## SrTa<sub>4</sub>O<sub>11</sub> (space group P6<sub>3</sub>22)
a hybrid's calculation of manganese's light (HSE06 ΔSCF on r²SCAN+U's structure, scaled to measurement) results
photon energy of Mn(II) emission: 2.097 eV

## Mg<sub>6</sub>GeO<sub>8</sub> (space group Fm-3m)
a hybrid's calculation of manganese's light (HSE06 ΔSCF on r²SCAN+U's structure, scaled to measurement) results
photon energy of Mn(II) emission: 1.653 eV

## Li<sub>2</sub>CaGeO<sub>4</sub> (space group I-42m)
a hybrid's calculation of manganese's light (HSE06 ΔSCF on r²SCAN+U's structure, scaled to measurement) results
photon energy of Mn(II) emission: 2.32 eV

## alpha-SrTa<sub>2</sub>O<sub>6</sub>
a hybrid's calculation of manganese's light (HSE06 ΔSCF on r²SCAN+U's structure, scaled to measurement) results
photon energy of Mn(II) emission: 2.13 eV